Computed values

compound	symmetry	lab value	method	bulk modulus [GPa]
monoclinic HfO2	P21/c	bulk modulus 195 GPa (X-ray diffraction under pressure)	r2SCAN	195
SnB₅O₇F₃	Cmc2₁, orthorhombic	-	r2SCAN	37.0
Ho₂SiO₄Se	Pbcm, orthorhombic	-	r2SCAN	123
Pd₈Cu	I4/mmm, tetragonal	-	r2SCAN	180
La₆PtP₂S₃	C2/m, monoclinic	-	r²SCAN+rVV10	78.0
K₃ErCl₆	P2₁/c, monoclinic	-	r²SCAN+rVV10	20.1
B-type AlP₃O₉	P2₁/c, monoclinic	-	r2SCAN	61.4
Ba₃ZnTiWO₉	P6₃mc, hexagonal	-	r2SCAN	123